First-principles data

monoclinic Cs$_{2}$Ga$_{2}$As$_{2}$O in C2/m by r²SCAN+rVV10 => isochoric molar heat capacity at 50 K 68.6 J/(mol K), isochoric molar heat capacity at 100 K 119.7 J/(mol K), isochoric molar heat capacity at 200 K 152.6 J/(mol K), isochoric molar heat capacity at 298 K 163.1 J/(mol K), isochoric molar heat capacity at 600 K 171.5 J/(mol K), isochoric molar heat capacity at 1000 K 173.6 J/(mol K)
monoclinic Y$_{3}$Cu$_{4}$Si$_{2}$ in C2/m by r2SCAN meta-GGA => energy above the convex hull 26 meV/atom, atomization energy per atom 4.69 eV per atom, D(E$_{F}$) 0.38 per eV per atom, bare electronic specific heat coefficient γ 8.01 mJ/(mol K²), calculated density 5.77 g/cm³
tetragonal CrCo$_{2}$Rh$_{9}$ in P4/mmm by r2SCAN meta-GGA => energy above the convex hull 20 meV/atom, atomization energy per atom 5.20 eV per atom, D(E$_{F}$) 0.89 per eV per atom, bare electronic specific heat coefficient γ 25.2 mJ/(mol K²), calculated density 11.36 g/cm³
alpha-TiCr$_{2}$, -2.4% [111] uniaxial strain by PBEsol+DMFT => γ 4.407 mJ/(mol K²)
Cu6Al5 in Cmmm by r2SCAN meta-GGA => energy above the convex hull 86 meV/atom, atomization energy per atom 3.91 eV per atom, D(E$_{F}$) 0.20 per eV per atom, bare electronic specific heat coefficient γ 5.2 mJ/(mol K²), calculated density 5.81 g/cm³
tetragonal NiSe in P4$_{2}$/mnm, (100) surface, 9.6 Å slab by PBEsol+DMFT => γ 7.104 mJ/(mol K²)
orthorhombic Co$_{3}$PtAl$_{4}$ in Pmmm by PBEsol+DMFT => γ 11.632 mJ/(mol K²)
tetragonal Zn$_{2}$OS in I-42d by r²SCAN, harmonic => ratio of the frequencies just above and just below the lowest phonon gap in r2SCAN (1 for a gapless spectrum) 1.09, E$_{ZPE}$ (r2SCAN) 48.5 meV/atom, harmonic vibrational entropy at 298 K from r2SCAN 102.8 J/(mol K)
orthorhombic La$_{3}$Pd$_{4}$Ge$_{4}$ in Immm by r2SCAN meta-GGA => energy above the convex hull 0.0 meV/atom, atomization energy per atom 4.94 eV per atom, D(E$_{F}$) 0.64 per eV per atom, bare electronic specific heat coefficient γ 16.5 mJ/(mol K²), calculated density 7.99 g/cm³ [expt.: Sommerfeld coefficient 27 mJ/(mol K²) (below 5 K, by relaxation calorimetry, on a polycrystal)]
orthorhombic Y$_{2}$AlTe in Cmcm by r²SCAN, harmonic => ratio of the frequencies just above and just below the lowest phonon gap in r2SCAN (1 for a gapless spectrum) 1.15, E$_{ZPE}$ (r2SCAN) 27.7 meV/atom, harmonic vibrational entropy at 298 K from r2SCAN 145.6 J/(mol K)
orthorhombic SrNi$_{2}$Ga$_{5}$ in Immm by r2SCAN meta-GGA => energy above the convex hull 29 meV/atom, atomization energy per atom 3.63 eV per atom, D(E$_{F}$) 0.26 per eV per atom, bare electronic specific heat coefficient γ 4.88 mJ/(mol K²), calculated density 6.70 g/cm³
BaTiN2 in P4/nmm, no. 129 by r2SCAN meta-GGA => isochoric molar heat capacity at 50 K 17.2 J/(mol K), isochoric molar heat capacity at 100 K 37.2 J/(mol K), isochoric molar heat capacity at 200 K 64.8 J/(mol K), isochoric molar heat capacity at 298 K 78.8 J/(mol K), isochoric molar heat capacity at 600 K 93.2 J/(mol K), isochoric molar heat capacity at 1000 K 97.2 J/(mol K)
ScZn4Ga in P6/mmm by r2SCAN meta-GGA => energy above the convex hull 98 meV/atom, atomization energy per atom 2.36 eV per atom, D(E$_{F}$) 0.34 per eV per atom, bare electronic specific heat coefficient γ 4.80 mJ/(mol K²), calculated density 6.51 g/cm³
rhombohedral MgSi$_{2}$ in R-3m by PET-OMAD-S (machine-learned potential) => entropy at 298.15 K 75.69 J/(mol K)
monoclinic BiNi$_{2}$BP$_{2}$O$_{10}$ in P2$_{1}$/m by r²SCAN+U => isochoric molar heat capacity at 50 K 37 J/(mol K), isochoric molar heat capacity at 100 K 101 J/(mol K), isochoric molar heat capacity at 200 K 197 J/(mol K), isochoric molar heat capacity at 298 K 258 J/(mol K), isochoric molar heat capacity at 600 K 344 J/(mol K), isochoric molar heat capacity at 1000 K 376 J/(mol K)
monoclinic Cu$_{2}$ScTe$_{3}$ in P2$_{1}$/m by r²SCAN+rVV10 => energy above the convex hull 32 meV/atom, atomization energy per atom 3.94 eV per atom, D(E$_{F}$) 0.34 per eV per atom, bare electronic specific heat coefficient γ 4.86 mJ/(mol K²), calculated density 6.05 g/cm³, formation energy per atom including spin-orbit coupling -0.611 eV per atom